First-principles data

## CuMn2(PO4)3 (P-1)
r2SCAN+U results
elastic stiffness constant C45: 3.7 GPa
elastic stiffness constant C46: 9.4 GPa
elastic stiffness constant C56: 11.4 GPa

## In3Te4 (R-3m), Pb incorporated on the In sublattice (Pb_{In}) (site 1 of 2), sublattice concentration 1/12
r2SCAN+D3(BJ) results
D(E) averaged from about 0.4 eV below to about 0.4 eV above EF: 0.208 states/eV per atom

## CuInSnS4 (I-4)
PET-OMAD-S+D3(BJ) (machine-learned potential) results
bulk modulus B: 38 GPa

## rutile SnO2 (P42/mnm), vacancy of O next to a vacancy of O
r2SCAN meta-GGA results
remark: v_O–v_O(+4) may not be converged
metastable transition level ε(+4/+3) measured from the VBM: 0.69 eV

## sulvanite-type copper tantalum sulfide (P-43m)
r2SCAN meta-GGA results
specific heat c at T = 300 K: 0.366 J/(g K)

## I41/a CaWO4(001) on Fm-3m SrTe(100)
r2SCAN+rVV10 results
work of separation (WoS): 0.419 J/m^2
minimum distance across the interface d_min: 2.42 Å
dipole potential step across the interface: -0.183 eV

## C14H19NO (P21)
r2SCAN+rVV10 shifted to the HSE06 gap results
photon energy at which the direct absorption coefficient reaches 1 μm⁻¹: 4.99 eV
theoretical E_onset − Eg: 0.07 eV
photon energy at which the direct absorption coefficient reaches 10 μm⁻¹: 5.13 eV
α_direct at λ = 589 nm: 0.00 per μm
maximum theoretical PV efficiency for a 0.5-micrometer-thick absorber (direct absorption only): 0.0 %

## GeSi5 (Imm2), under an applied pressure of 4 GPa
r2SCAN meta-GGA results
frequency of the lowest Γ-point optical mode (negative values denote imaginary frequencies): 119.5 cm⁻¹
average lattice thermal conductivity at 300 K: 69.49 W/m-K
κl,avg (300 K, no isotope scattering): 76.69 W/m-K

## cubic zinc sulfide, (100) facet, top layer a half layer of Zn, then S, from the bulk band edges
HSE06 hybrid DFT results
E_vac − E_VBM: 6.2 eV
measured: ZnS (F-43m): surface ionisation energy 7.5 eV ((110) face, photoemission)

## cubic barium stannate, Sn antisite on the Ba site (Sn_{Ba})
r2SCAN with HSE06 band edges results
remark: further charges may be stable
ZPL energy for hole capture by the 0 charge state: 1.43 eV
Franck-Condon shift dFC for capture of a hole by a center of charge 0: 0.94 eV
mean phonon energy of the q → q + 1 hole-capture transition with q = 0: 41 meV
lower bound on the Huang–Rhys factor S for hole capture in charge state 0: 22.9
classical NMP hole-capture barrier (initial charge state 0): 0.06 eV

## RaBr2F8 (I-4)
r2SCAN meta-GGA results
n(Br 4p) per atom summed over filled states: 3.3
occupied Br 4p band center relative to the valence band maximum: -3.82 eV
n(F 2p) per atom summed over filled states: 5.5
occupied F 2p band center relative to the valence band maximum: -3.01 eV

## Pt2AuS4 (P2/m)
r2SCAN shifted to the HSE06 gap results
n∞: 3.81
high-frequency relative permittivity: 14.5
real refractive index (589 nm): 4.68
long-wavelength birefringence: 0.276
589 nm birefringence: 0.332
photon energy at which the direct absorption coefficient reaches 1 μm⁻¹: 1.49 eV

## K2Fe2Br7 (P-1)
r2SCAN+U+rVV10 shifted to the HSE06 gap results
index of refraction at 589 nm for light polarized 33° from the c-axis: 1.88
real part of the refractive index at 589 nm with the electric field 51° off the a axis: 1.90
refractive index n at 38° from [010] (λ = 589 nm): 1.92

## Zr4NiGa (P4/mcc), under an applied pressure of 6 GPa
DFT (PBEsol) results
volume per atom: 18 Å^3/atom

## SrCaBi2O6 (R3), -1.5% biaxial strain in the (10-10) plane
DFT (PBEsol) results
frequency of the lowest Γ-point optical mode (negative values denote imaginary frequencies): 93.51 cm⁻¹
mean high-frequency relative permittivity: 5.138
mean long-wavelength refractive index: 2.267

## CsAgTeS3 (P213)
r2SCAN+rVV10 results
bulk modulus B: 14 GPa

## NaSrCaInBr6 (R3)
DFT (PBEsol) results
frequency of the lowest Γ-point optical mode (negative values denote imaginary frequencies): 38.19 cm⁻¹
mean high-frequency relative permittivity: 3.458
mean long-wavelength refractive index: 1.860
optical anisotropy Δn (ne − no): -0.018

## amorphous GaAsTe (atomic ratio Ga:As:Te = 8:37:55)
r2SCAN+D3 results
remark: a learned potential made the glass
ΔEf: 0.033 eV per atom

## FrTiVF6 (Imma)
r2SCAN+U results
formation energy from the elements: -3.4 eV per atom

## TlAuPSe2S (C2/m)
r2SCAN + spin-orbit coupling results
bandgap (r2SCAN, SOC included): 1.25 eV

## Li6NiCo(CO3)2(PO4)2 (Pm)
r2SCAN+U results
m*_DOS (electrons): 19 m₀
conduction band effective density of states Nc at 300 K: 2.1e+21 cm⁻³
splitting between the lowest CB and the next like-spin CB: 0.18 eV
effective hole mass for density of states calculations: 18 m₀
effective valence band density of states (300 K): 2e+21 cm⁻³
VB1–VB2 splitting in the spin channel of the VBM: 0.00 eV

## La2Al3Si (P6/mmm), elements: metals
r2SCAN meta-GGA results
lowest antisite pair formation energy: 0.11 eV

## Cu5AgZn6 (Cmmm)
r2SCAN meta-GGA results
elastic stiffness constant C11: 177 GPa
elastic stiffness constant C12: 82.5 GPa
elastic stiffness constant C13: 127 GPa
elastic stiffness constant C22: 176 GPa
elastic stiffness constant C23: 124 GPa
elastic stiffness constant C33: 132 GPa

## Sc4Ag3Al (R-3m)
r2SCAN meta-GGA results
mean Bader charge on scandium atoms: 1.50 e
mean Bader charge on silver atoms: -1.59 e
mean Bader charge on aluminum atoms: -1.25 e